First-principles data

According to r2SCAN, Ba2Ti3SnO9 [Pmm2, orthorhombic] has a mean atomic volume of 13 Å³ per atom. At the r2SCAN level, rubidium indium molybdate (RbInMo2O8) [P-3m1, trigonal] (remark: has imaginary modes; without LO-TO splitting) shows a highest optical phonon frequency at Γ of 984 cm-1. At the r2SCAN level, LaCu2SiP [I4mm, tetragonal] shows a formation enthalpy of -0.7 eV atom⁻¹. At the r2SCAN level, ordered Ta0.25Nb0.75Ru [Imm2, orthorhombic] shows a mean separation ⟨d⟩ between niobium and its 14 closest neighbors of 2.927 angstrom. At the r2SCAN level, V4SnC2As [P-6m2, hexagonal] shows an abs. cross section per particle volume (small sphere in water, 400–700 nm) of 14 μm²/μm³ and an abs. cross section per particle volume (small sphere in water, 700–1350 nm) of 5.1 μm²/μm³. At the r2SCAN+U level, Ca2AlCrO5 [Ima2, orthorhombic] (evaluated at temperature T = 300 K) shows a phonon frequency below which 50% of the heat is carried of 83 cm-1 and a phonon frequency below which 90% of the heat is carried of 358 cm-1. According to optB88-vdW, TiTa2NbO8 [Pmm2, orthorhombic] (remark: doubtful: it relaxed to a cell whose proportions differ from the given one's by over 8%) has a mean atomic volume of 17 Å³ per atom. At the r2SCAN+rVV10 level, BiIn2AlSe6 [C2/c] shows a density-of-states mass m_d* for holes of 3.4 m_0, an effective DOS N_v (T = 300 K) of 1.6e+20 cm^-3 and an E(VB) − E(VB−1) of 0.00 eV. At the PBEsol level, TaNb2Co2Mo [Cmmm, orthorhombic] (remark: without LO-TO splitting) shows a highest optical phonon frequency at Γ of 261 cm-1. At the r2SCAN+D3(BJ) level, orthorhombic Cu2GeSe3 [Imm2] (-1% biaxial strain in the (001) plane) shows a DOS within ~0.2 eV of E_F of 0.118 states/eV per atom. At the r2SCAN level, BaSrCu2Ge2 [P-3m1] shows a width of the hyperbolic frequency range of 0.16 eV and an average interband contribution to Im(ε) in the 800–2500 nm range of 16. Experimentally, ScB2 (P6/mmm) has a volume of 10.08 Å³/atom (diffraction). According to PBEsol, AlB2-type ScB2 [P6/mmm] has a mean atomic volume of 10 Å³ per atom. According to HSE06, CsHSe (100) [P2_1/m, monoclinic] (9.5 Å thick layer) has a slab thickness between the outermost nuclei of 7.097 angstrom and a minimum atomic pair distance r_min of 1.470 angstrom. According to r2SCAN, ZrAgInGa [Pmmm, orthorhombic] has a reflectance at a wavelength of 450 nm of 54 %, a reflectance at a wavelength of 550 nm of 54 %, a reflectance at a wavelength of 633 nm of 50 % and a reflectance at a wavelength of 650 nm of 50 %. According to r2SCAN+rVV10, CuAs4S3Cl [Pbcm] has a shortest Cu–S bond length of 2.23 angstrom, a shortest As–S bond length of 2.24 angstrom and a shortest Cu–Cl bond length of 2.36 angstrom. At the HSE06 level, Ag2FeCuP2O8 [P-4, tetragonal] (lattice parameters set to Ag2FeCuAs2O8 values) (remark: doubtful: it relaxed to a cell whose proportions differ from the given one's by over 8%) shows a magnetic moment per atom of 0.4 μB per atom. At the LDA level, bismuth (Bi) [Pnma, orthorhombic] (pressurized to 2 GPa) (remark: doubtful) shows a DOS within ~0.2 eV of E_F of 0.459 states/eV per atom. According to r2SCAN, Sn4OF6 [P212121] has an energy above hull (E_hull) of 0.0 meV per atom, a cohesive energy of 4.15 eV atom⁻¹, a ρ of 4.67 g/cc and a formation energy with SOC of -2.217 eV atom⁻¹. At the r2SCAN level, wurtzite-derived Zn2PN3 shows a lowest zone-center optical phonon frequency (negative if imaginary) of 130.8 cm-1, an ε_∞ (isotropic average) of 5.020 and a long-wavelength refractive index n_∞ averaged over polarisation directions of 2.241. According to LDA, chalcopyrite BeGeAs2 (110) (11.4 Å thick layer) has a surface electron affinity χ of 4.8 eV. At the r2SCAN level, RbTl2Zn2F7 [I4/mmm, tetragonal] shows an electron DOS mass m_de of 3.5 m_0, a 300 K effective density of conduction-band states N_C of 1.6e+20 cm^-3, an energy separation between the two lowest conduction bands of 0.00 eV, a hole effective mass of 2.0 m_0, a density-of-states mass m_d* for holes of 5.0 m_0 and an effective DOS N_v (T = 300 K) of 2.8e+20 cm^-3. At the r2SCAN+rVV10 level, amorphous 11.7Al2O3–11.2SiO2–77.1TeO2 (mol%) (remark: a learned potential made the glass) shows an optical relative permittivity ε_opt of 3.85 and a relative permittivity ε_r (static) of 15.5. At the r2SCAN level, Cu2ScS3 [C2/m, monoclinic] shows an average net Bader charge per Cu atom of 0.56 e, an average net Bader charge per Sc atom of 1.81 e and an average net Bader charge per S atom of -0.97 e. According to r2SCAN, Co4Al11 [P-1, triclinic] has an elastic stiffness constant C44 of 55.9 GPa, an elastic stiffness constant C55 of 66.0 GPa, an elastic stiffness constant C66 of 79.8 GPa, an elastic stiffness constant C14 of -8.1 GPa, an elastic stiffness constant C15 of -5.8 GPa and an elastic stiffness constant C16 of -11.5 GPa. According to r2SCAN+rVV10, Ni3RhTe8 [C2/m, monoclinic] has an abs. cross section per particle volume (small sphere in water, 400–700 nm) of 19 μm²/μm³ and an abs. cross section per particle volume (small sphere in water, 700–1350 nm) of 4.3 μm²/μm³. At the HSE06 + spin-orbit coupling level, KZnAs [P6_3/mmc, hexagonal] shows a σ/τ at zero doping and T = 600 K of 4e-05 ×10¹⁸ per Ω m s and a σ/τ at zero doping and T = 900 K of 0.0033 ×10¹⁸ per Ω m s. At the HSE06 level, PdV2S4 [P-1] shows a theoretical direct band gap of 0.90 eV. At the PBEsol level, strontium diazenide (SrN2) [I4/mmm, tetragonal] shows an e-ph resistivity at 300 K (I ∥ ab) of 17.15 μΩ-cm, a 300 K lattice-scattering resistivity along c of 8.545 μΩ-cm, an electron-phonon coupling constant λ of 0.313 and an electronic MFP λ_e (T = 300 K) of 9.394 nm. At the mBJ level, CsRbY2Se4 [P-6m2, hexagonal] shows an average electron effective mass of 0.65 m_0. At the r2SCAN + spin-orbit coupling level, RbGaMo2O8 [P-3m1, trigonal] shows a spin splitting of the valence band of 0.00 meV, a valence-band spin-splitting constant of 0.00 eV Å, a SOC-induced conduction-band spin splitting of 0.00 meV and a CB spin-splitting coefficient α of 0.00 eV Å. At the r2SCAN level, RbGa3(SeO3)2F6 [P63mc] (at 300 K) shows a median speed of heat-carrying phonons along the highest-κ direction of 1.4 km s⁻¹ and a median phonon lifetime (heat-carrying modes, κ_max direction) of 2.0 ps. According to r2SCAN, Sc4PdPt5 [C2/m] has a G-modulus of 43.6 GPa, an elastic modulus of 119 GPa, a Poisson's ratio ν of 0.36, a ρ of 11.9 g/cc, a bulk modulus B of 140 GPa and a universal elastic anisotropy index of 1.1.